Computed values

At the optB86b-vdW level, CsLu7Se11 in Cmce shows a volume of 28.1 Å³/atom. When it is measured, the volume is 28.19 Å³/atom (293 K, diffraction).